Calculated properties

Q: What does r²SCAN give for Nb3Si (I-4, tetragonal)?
A: The shortest Nb–Si bond length is 2.59 Å.

Q: What does HSE06+SOC give for holes in thallium tetrafluoroaluminate (I4/mcm, tetragonal)?
A: The thermoelectric power (TEP) at 900 K with doping of 1e+18 per cubic centimetre is 810 μV K⁻¹, the thermoelectric power (TEP) at 900 K with doping of 1e+19 per cubic centimetre is 612 μV K⁻¹, the thermoelectric power (TEP) at 900 K with doping of 1e+20 per cubic centimetre is 414 μV K⁻¹ and the thermoelectric power (TEP) at 900 K with doping of 1e+21 per cubic centimetre is 215 μV K⁻¹.

Task: estimate the r2SCAN+SOC result for Au4Al2Sn3BiSb2 (I-42m, tetragonal).
Answer: E_f -0.03 eV atom⁻¹

Task: estimate the r²SCAN result for Mn3C2 (R-3c, rhombohedral).
Answer: Mn-3d N(EF) per eV per Mn atom 0.33 and C-2p N(EF) per eV per C atom 0.072

Task: estimate the a dielectric-dependent hybrid+SOC result for the interface of β-Al0.25In0.25Ga1.5O3 with β-(Al0.125Ga0.875)2O3, strained to β-Al0.25In0.25Ga1.5O3 (001) (remark: this method failed a lab check: barrier for holes).
Answer: hole barrier from β-Al0.25In0.25Ga1.5O3 into β-(Al0.125Ga0.875)2O3 -0.0298 eV

Q: What does EV93 give for PtPd3Ag2 (P21/m, monoclinic)?
A: The near-Fermi-level density of states (DOS, window half-width ≈ 0.4 eV) is 0.972 states/eV per atom.

Task: estimate the PBEsol+DMFT at 600 K with no U on the anions result for FeAlTiO5 (Cmc21) (double counting: following, bands: pbesol, kelvin: 600).
Answer: percentage of magnetic-ion-derived states at the poorer edge of the DMFT gap Eg, reported as 0 if Eg is zero or set by a wide band 1 %

Task: estimate the r²SCAN result for AgMg3Se4 (Pm-3m, cubic) (remark: metallic, and in good metals electrons carry most of the heat).
Answer: Pugh's ratio B/G 1.73, compressional wave velocity 4.96 km s⁻¹, S-wave velocity VS 2.83 km s⁻¹, average sound velocity 3.14 km s⁻¹, Debye temperature TD 342 K and minimum lattice thermal conductivity κ_min 0.79 W/(m·K)

Q: What does r²SCAN give for Sc2MgZr4 (Cmmm, orthorhombic)?
A: The CIE L* is 79, the color coordinate a* is 1, the CIE 1976 b* coordinate is 0.00 and the CIELAB chroma is 1.

Task: estimate the r²SCAN result for MgAu2(SO4)4 (Fdd2, orthorhombic).
Answer: frequency of the strongest IR mode 870 1/cm, IR intensity of the most intense mode 3574 km/mol, total IR intensity 15134 km/mol and highest LO frequency of the IR-active modes 1355 1/cm

Task: estimate the r2SCAN+rVV10 result for C10H16N2O3S4 (C2/c, monoclinic).
Answer: N 2p orbital occupancy per atom 2.9, centre of gravity of the occupied N 2p states with respect to the top of the valence band -7.22 eV, S 3p orbital occupancy per atom 4.1 and centre of gravity of the occupied S 3p states with respect to the top of the valence band -2.80 eV

Q: What does r²SCAN give for neutral V_Te in Li2MgGeTe4 (I-42m, tetragonal) (μ_Te at the Te-rich limit)?
A: The defect formation enthalpy ΔHf is 1.72 eV.

Q: What does HSE06+SOC give for holes in MgGa2SiN4 (I-42m)?
A: The highest power factor normalised by the relaxation time at 300 K is 30 ×10¹⁰ W/(m K² s), the highest power factor normalised by the relaxation time at 600 K is 68 ×10¹⁰ W/(m K² s) and the highest power factor normalised by the relaxation time at 900 K is 82 ×10¹⁰ W/(m K² s).

Q: What does LDA give for RbHSO3 (P-1)?
A: The CBM effective mass is 1.34 m_0.

Q: What does HSE06 give for MgPdNiIn (F-43m, cubic)?
A: The E_f is -0.53 eV atom⁻¹.

Q: What does DD-RSH-CAM give for V_S in AgCu2PS4 (I-42m, tetragonal)?
A: The (0/2-) charge transition level above the VBM is 2.38 eV and the (0/2-) charge transition level below the CBM is 0.56 eV.

Task: estimate the HSE06 result for inverse Heusler Fe2CoGa.
Answer: volume 12.7 Å³ per atom
Measurements on Fe2CoGa (Fm-3m) find a volume of 11.99 Å³/atom (diffraction).

Q: What does r2SCAN+SOC give for calcium metatantalate (P-31m, trigonal)?
A: The spin splitting of the valence band is 0.00 meV, the VB spin-splitting coefficient α is 0.00 eV Å, the spin splitting of the conduction band is 0.00 meV and the conduction band spin splitting parameter αc is 0.00 eV Å.

Q: What does WC give for Y4CoCuS2 (Pm, monoclinic)?
A: The near-Fermi-level density of states (DOS, window half-width ≈ 0.4 eV) is 0.678 states/eV per atom.

Q: What does r2SCAN+rVV10 with HSE06 band edges give for AgSbF6(100) covered by PbS(100)?
A: The hole barrier from PbS into AgSbF6 is 2.81 eV and the electron barrier from AgSbF6 into PbS is -0.0842 eV.

Task: estimate the r2SCAN+U+rVV10 result for Cs4MnBr6 (R-3c, rhombohedral).
Answer: E_f -1.85 eV atom⁻¹

Q: What does r²SCAN give for CaNi3B2 (P6/mmm, hexagonal)?
A: The real permittivity ε′ at 633 nm is -6.8 and the imaginary dielectric function ε2(633 nm) is 18.

Task: estimate the r²SCAN result for LiPaNi4 (F-43m, cubic).
Answer: real permittivity ε′ at 633 nm 1.3 and imaginary dielectric function ε2(633 nm) 25

Q: What does vdW-DF-cx give for the (110) surface of CdZnS2 (I-42d) (6.0 Å film)?
A: The E_vac − E_VBM is 5.84 eV.

Task: estimate the PET-OMat-S (machine-learned potential) result for ScNiNS (P4/mmm, tetragonal).
Answer: volume 13.0 Å³ per atom

Q: What does r²SCAN give for a Ti5Ga2C3(0001) slab (R-3m, rhombohedral) (terminated by Ga over Ti and C and, on the other side, terminated by Ti over C)?
A: The avg. surface energy γs is 2.29 J m⁻² and the half the trace of the mean surface stress tensor (tensile positive) is 1.8 N/m.

Task: estimate the r2SCAN+rVV10 and r2SCAN result for CaGeTe2 (Pm).
Answer: Fröhlich coupling constant α for holes 1.03, hole polaron binding energy 20 meV and average longitudinal optical (LO) phonon energy 19 meV

Task: estimate the r²SCAN result for SrNiRhSb2 (P4/nmm, tetragonal).
Answer: real permittivity ε′ at 633 nm -3.7 and imaginary dielectric function ε2(633 nm) 8.5

Q: What does r²SCAN give for neutral V_N (site 1 of 5) in Ta3W2N5 (Amm2, orthorhombic) (50-site supercell)?
A: The mean outward NN displacement Δr around the defect is -0.015 Å and the max. displacement of host atoms is 0.035 Å.

Task: estimate the PET-OMat-S (machine-learned potential) result for Nb5Mo3 (Pmm2, orthorhombic).
Answer: lowest Γ-point phonon frequency excluding acoustic modes (imaginary reported as negative) 118.3 1/cm

Task: estimate the r²SCAN result for BaCaPd2Al4 (Amm2).
Answer: interband contribution to ε2 at 0.5 eV 61, interband contribution to ε2 at 0.75 eV 55, interband contribution to ε2 at 1 eV 31, interband contribution to ε2 at 1.25 eV 18, interband contribution to ε2 at 1.5 eV 14 and interband contribution to ε2 at 2 eV 9.3

Q: What does PBEsol give for a Ga2SbS4(100) slab (I4/m, tetragonal) (14.4 Å thick layer)?
A: The near-Fermi-level density of states (DOS, window half-width ≈ 0.2 eV) is 0.596 states/eV per atom.